Calculations on ilmenite sodium bismuthate(V) (No. 148) with r²SCAN yield a volume of 14.3 A^3/atom. Experiment gives NaBiO3 (R-3) a volume of 14.30 Å³/atom (diffraction).